When monoclinic K2ZrBr4Cl2 (space group C2/m) is calculated with r2SCAN+rVV10, the electron density of states mass is 4.8 m_e, the effective density of conduction states at 300 K is 2.6e+20 per cm³, the distance to the next conduction band is 0.11 eV, the hole mass is 1.4 m_e, the hole density of states mass is 3.0 m_e and the effective density of valence states at 300 K is 1.3e+20 per cm³. We ran r2SCAN on CrReAl (space group I4mm) and found that its nearest neighbours (Cr–Re) is 2.48 Å and its nearest neighbours (Cr–Al) is 2.61 Å. When hexagonal close-packed Ru (ε = +3% along [0001], all other strain components zero) is calculated with GFN1-xTB (tight binding), the energy relative to the unstrained cell is 17.56 meV/atom and the uniaxial stress, positive in tension is 11.83 GPa. We ran PET-OMat-S (machine-learned potential) on Co2Pt (space group P-3m1) and found that its shear modulus (Hill average) is 101.2 GPa, its Young's modulus (Hill average) is 261.6 GPa, its elastic constant C11 is 385.3 GPa, its elastic constant C12 is 149.0 GPa, its elastic constant C13 is 113.9 GPa and its elastic constant C33 is 369.6 GPa. We ran r2SCAN on pirquitasite (Ag2ZnSnS4) (space group I-4) and found that its electron effective mass is 0.17 m_e. We ran r2SCAN+rVV10 on 1L TiS3 supported on Zn(0001) and found that its unrelaxed work of separation is 0.484 J/m², its spacing is 3.121 Å, its work function of the contact is 4.316 eV and its change of vacuum level on adding the sheet is 0.647 eV. We ran PBEsol on trigonal calcium nitride Ca3N (space group P-3m1) and found that its computed band gap is 0.00 eV. When cubic intermetallic CaMg2 (space group Fd-3m) is calculated with r2SCAN, the permittivity at 633 nm (ε1) is -15 and the permittivity at 633 nm (ε2) is 4.6. We ran r2SCAN on cubic intermetallic CaCu4Sn (space group F-43m) and found that its formation energy is -0.20 eV/atom. We ran r2SCAN on monoclinic intermetallic Ti4RhIr (space group C2/m) and found that its states at the Fermi level per eV per atom of its element (Ti 3d) is 0.40, its states at the Fermi level per eV per atom of its element (Rh 4d) is 0.18 and its states at the Fermi level per eV per atom of its element (Ir 5d) is 0.12. When Zn2GeSiN4 (space group P21) is calculated with r2SCAN shifted to the HSE06 gap, the onset of direct absorption at 1 per μm is 4.22 eV, the computed onset above band gap is 0.06 eV, the onset of direct absorption at 10 per μm is 5.17 eV, the direct absorption at 589 nm is 0.00 per μm and the efficiency of an ideal solar cell 0.5 μm thick by direct absorption is 0.0 %. We ran r2SCAN on monoclinic rubidium thallium silver fluoride RbTlAgF3 (space group P21/m) and found that its formation energy is -1.99 eV/atom. We ran r2SCAN+U on cubic aluminum vanadium oxide AlV3O6 (space group Ia-3) and found that its largest atomic moment is 1.52 μB, its magnetisation is 0.00 T and its lead of parallel spins over the best other order is -18 meV per magnetic atom. When trigonal FeSnSbO6 (space group P-31c) is calculated with r2SCAN+U, the electron effective mass is 8.00 m_e. We ran r2SCAN+rVV10 on orthorhombic Ba4SeS3 (space group Cmmm) and found that its nearest neighbours (Ba–S) is 3.19 Å and its nearest neighbours (Ba–Se) is 3.26 Å. We ran r2SCAN+U on CrF2 (space group P21/c) and found that its magnetisation is 1.19 T. We ran r2SCAN+rVV10 on Tl4Y3NpTe8 (space group R-3m) and found that its volume is 34.5 Å³/atom. When hexagonal elpasolite Cs2NaAlF6 (space group R-3m) is calculated with r2SCAN, the volume is 16.3 Å³/atom. Measurements on it find a volume of 16.42 Å³/atom (diffraction). When the 197Au Mössbauer parameters of cubic intermetallic TbCu4Au (space group F-43m) is calculated with r2SCAN, the quadrupole splitting (Au) is 0.00 mm/s. We ran r2SCAN on tetragonal intermetallic ScRuSn (space group P4/nmm) and found that its absorption of a small sphere in water (400 to 700 nm) is 12 μm²/μm³ and its absorption of a small sphere in water (700 to 1350 nm) is 6.1 μm²/μm³. When orthorhombic cadmium indium bromide CdInBr3 (space group Pnma) is calculated with HSE06, the electronic permittivity is 4.79, the refractive index is 2.19, the birefringence is 0.021, the reflectance below the gap is 0.139 and the electronic polarisability is 19.6 Å³ per formula unit. We ran r2SCAN+rVV10 on Cs6Au3I2Br (space group C2/m) and found that its computed least direct gap is 3.28 eV and its computed band gap with spin-orbit coupling is 3.20 eV. When hexagonal BaGeSi3O9 (space group P-6c2) is calculated with r2SCAN, the elastic constant (C11) is 223 GPa, the elastic constant (C12) is 78.0 GPa, the elastic constant (C13) is 91.4 GPa, the elastic constant (C33) is 261 GPa and the elastic constant (C44) is 65.8 GPa. We ran BEEF-vdW on alpha-PbO2 and found that its formation energy is -0.87 eV/atom. As measured, it has a formation enthalpy of -63.2 kcal/mol (α, 298 K).